Computed values

We ran PBE on Sc2AlN3 (#146) (in the unit cell of Ga2AlN3) and found that its static dielectric constant is 11.1. When MgIr2Be2 (#139) is calculated with r2SCAN, the D_calc is 10.43 g/cm3, the cohesive energy is 5.07 eV/atom and the N(E_F) is 0.24 per eV per atom. When Zr3VSb5 (#193) is calculated with PBE, the computed band-gap energy is 0.00 eV. We ran r2SCAN on ZrGe (#63) and found that its formation energy from the elements is -0.86 eV/atom. When defect chalcopyrite HgIn2Se4 is calculated with PBE, the D_calc is 5.80 g/cm3, the energy above the lowest-energy combination of other phases is -25 meV atom⁻¹ and the cohesive energy is 2.65 eV/atom. Experimentally, it has a density of 6.3 g/cm³ (defect chalcopyrite). We ran r2SCAN on RhIn3 (#136) and found that its D_calc is 8.37 g/cm3, its energy above the lowest-energy combination of other phases is -47 meV atom⁻¹, its cohesive energy is 3.55 eV/atom and its N(E_F) is 0.19 per eV per atom. We ran r2SCAN on BaMn2Ge2O7 (#63) and found that its computed smallest direct band-gap energy E_g,dir is 1.96 eV. When SbOI (#4) is calculated with r2SCAN, the computed E_P at the smallest direct gap is 4.59 eV. We ran r2SCAN on CoAuAl2 (#225) (in the unit cell of CoCuAl2) and found that its net magnetic moment μ is 0.24 μB per atom. When WO3 (Cmcm) is calculated with r²SCAN+D4, the effective hole mass m_h* along the direction of smallest mass is 1.13 m_0, the energy separation to the next band at the valence band maximum is 0.00 eV and the avg. intralayer electron eff. mass is 0.22 m_0. We ran r2SCAN on a Co2Ni3Al4(010) slab (#12) and found that its E_ads(H) from r2SCAN is -0.58 eV, its E_ads of CH3 (r2SCAN) is 0.62 eV and its ΔE(H*) − ΔE(CH3*) computed with r2SCAN is -1.20 eV. When Li2CoH5 (#63) is calculated with PBE, the D_calc is 2.48 g/cm3, the energy above the lowest-energy combination of other phases is 18 meV atom⁻¹ and the cohesive energy is 2.70 eV/atom. We ran r2SCAN on LiSr2Mn2Sb4 (#99) and found that its net magnetic moment μ is 0.00 μB per atom. When Ca5Hg3O4Br8 (#6) is calculated with r²SCAN+rVV10, the D_calc is 5.06 g/cm3, the energy above the lowest-energy combination of other phases is 32 meV atom⁻¹ and the cohesive energy is 3.73 eV/atom. We ran PET-OMAD-S (machine-learned potential) on MgGeN2 (#160) and found that its average volume per atom is 12.0 A^3/atom. We ran r2SCAN on Ga3Al4P7 (#160) (R3m ordering, 14% unlike pairs) and found that its D_calc is 3.100 g/cm3, its mean nearest-neighbor separation is 2.366 angstrom, its unit-cell parameter a is 3.866 angstrom and its lattice parameter c is 66.28 angstrom. We ran PBEsol on GaAlN2 (P4/mmm) (-3% uniaxial strain along [001]) and found that its unit-cell parameter a is 2.957 angstrom, its lattice parameter c is 4.019 angstrom, its D_calc is 5.895 g/cm3, its mean nearest-neighbor separation is 2.009 angstrom, its distance from aluminum to the closest atom in its first coordination shell is 2.009 angstrom and its longest Al–X distance (X = first-shell neighbor) is 2.091 angstrom. We ran PBEsol on YNi4Cd (#216) (compare: elements) and found that its volume calculated with the PBEsol functional is 13.83 A^3/atom, its PBEsol formation enthalpy ΔH_f at 0 K is -0.368 eV/atom and its largest atomic magnetic moment calculated with the PBEsol functional is 0.00 Bohr magnetons. We ran r2SCAN on W5Ti3 (#155) and found that its bulk modulus is 229 GPa. We ran r²SCAN+rVV10 on LiVO3 (#161) and found that its D_calc is 3.78 g/cm3 and its cohesive energy is 5.57 eV/atom. Experiment gives LiVO3 (monoclinic, C2/c) a density of 3.0005 g/cm³. We ran rSCAN on YNiSb (F-43m) and found that its computed direct band gap is 1.379 eV. When L12 ScPt3 (#221) is calculated with PBEsol, the resistivity ρ at 300 K is 15.0 μΩ-cm. We ran r2SCAN on MgO: MgO with 4 H added and 1 Mg removed, in charge state +2, structure 738ef6 and found that its total energy change from the initial state is -1.41 eV. When BaHSI (P63mc) is calculated with r²SCAN+rVV10, the static dielectric constant is 6.3. When SrBrCl (#129) is calculated with r²SCAN, of the electrons alone, at long wavelengths, the n is 1.794 and the Δn is 0.010. When zinc-blende ZnS (F-43m) (at 10 GPa) is calculated with PBEsol on HSE06 bands with spin–orbit coupling, the 300 K electron mobility averaged over x, y and z is 420.2 cm²/Vs and the μ_h (300 K, directional average) is 67.07 cm²/Vs. Experimentally, ZnS (zincblende, F-43m) at ambient pressure has an electron mobility of 0.014 m²/(V s) (293 K). Experimentally, ZnS (β, zincblende, F-43m) at ambient pressure has a hole mobility of 10 cm²/(V s). When alpha-GeTe (#160) (under biaxial strain of +3% in the (11-20) plane, other dimensions fixed) is calculated with LDA, the computed band-gap energy is 0.37 eV. Experimentally, unstrained GeTe (distorted rock salt, R3m) has a band gap of 0.6 eV. When altaite (PbTe) is calculated with PBEsol, the average volume per atom is 33.4 A^3/atom. In experiments on it, the volume is 33.36 Å³/atom (120 K, diffraction). When KTaTeO6 (P-4m2) (no spin) is calculated with r²SCANh, the computed band-gap energy is 2.87 eV. We ran r2SCAN on K2(AsF6)F (#12) and found that its formation energy from the elements is -2.65 eV/atom. We ran PET-MAD-S 1.6 (machine-learned potential) on Ruddlesden-Popper Sr2TiO4 (-3% equibiaxial strain in (001)) and found that its average volume per atom is 13.1 A^3/atom. In experiments on unstrained Sr2TiO4 (I4/mmm), the volume is 13.58 Å³/atom (diffraction). We ran PBEsol+DMFT at 600 K with a fixed double counting on Ta5NbMn6C2 (I41md) (double counting: fixed, kelvin: 600) and found that its minimum of the magnetic-ion character at the VBM and at the CBM (DMFT, 0 if gapless or if the gap is set by a wide band) is 0.0 %.